Computed values

At the hybrid DFT (HSE06) level, CdSTe2Zn2 in I-4m2 (uniaxial strain ε = +1.5% along [001]) shows a calculated smallest direct gap of 1.635 eV, an energy relative to the unstrained cell of 0.751 meV/atom and a uniaxial stress, positive in tension of 0.592 GPa.
According to MGGAC, fcc Kr has a calculated smallest direct gap of 9.271 eV. In the lab, it shows a band gap of 11.59 eV.
At the hybrid DFT (HSE06) level, As2CuGa3Se2 in P-4m2 (pressure: 4.5 GPa) shows a calculated smallest direct gap of 1.243 eV.
According to hybrid DFT (HSE06), HP-Bi2O3 (ε_biax = -0.8% in the (10-10) plane) has a calculated smallest direct gap of 2.708 eV, an energy relative to the unstrained cell of 0.597 meV/atom and a mean in-plane stress, positive in tension of -0.692 GPa. In experiments on unstrained Bi2O3 (β, tetragonal, P-421c), the band gap is 2.58 eV.
At the DSH level, BaAg2S2 in I4/mmm shows a calculated smallest direct gap of 2.132 eV.
According to DFT (PBEsol), F6GaTl in R-3 has a calculated smallest direct gap of 2.990 eV.
At the DFT (r2SCAN) level, rock-salt OZn in Fm-3m (uniaxial strain ε = +1.5% along [001]) shows a calculated smallest direct gap of 2.820 eV. In the lab, unstrained OZn (P63mc) shows a band gap of 3.37 eV (300 K).
According to DD-RSH-CAM, AlCuSe4Sn in I-4 (ε_biax = -2% in the (001) plane) has a calculated smallest direct gap of 2.043 eV.
According to hybrid DFT (HSE06), CsScTe2 in Ama2 has a calculated smallest direct gap of 2.403 eV.
At the BEEF-vdW level, CSi in P-6m2 (pressure: 1 GPa) shows a calculated smallest direct gap of 2.042 eV. Measurements on CSi (cubic, F-43m) at ambient pressure find a smallest direct gap of 6.0 eV (300 K).
According to DFT (LDA), Be2Cd2S3Se in R3m (uniaxial strain ε = -1% along [1-100]) has a calculated smallest direct gap of 1.410 eV.
At the hybrid DFT (HSE06) level, the (110) surface of PbPo in Fm-3m (13.9 Å film) shows a calculated smallest direct gap of 0.969 eV.
At the HSE06+D3(BJ) level, Se4SnTi in P-3m1 shows a calculated smallest direct gap of 0.847 eV, a shear modulus (Hill average) of 28.35 GPa, a Young's modulus (Hill average) of 70.13 GPa, an elastic constant C11 of 132.2 GPa, an elastic constant C12 of 31.06 GPa and an elastic constant C13 of 16.49 GPa.
According to hybrid DFT (HSE06), CdO3Si in R-3 has a calculated smallest direct gap of 4.310 eV. Experimentally, CdO3Si (P21/c) has a band gap of 5.1 eV (powder, 10 K, synchrotron UV-VUV luminescence excitation edge).
According to hybrid DFT (HSE06), Ga2AlN3 in I-4m2 (-2.25% biaxial strain in the (110) plane) has a calculated smallest direct gap of 3.851 eV. In experiments on Ga2AlN3 (alloy, P63mc), the band gap is 4.09 eV (film, photoluminescence peak).
According to mBEEF, PtSe6SnTi in P3m1 (remark: doubtful: the gap is so narrow that the bands may be crossed or inverted) has a calculated smallest direct gap of 0.286 eV.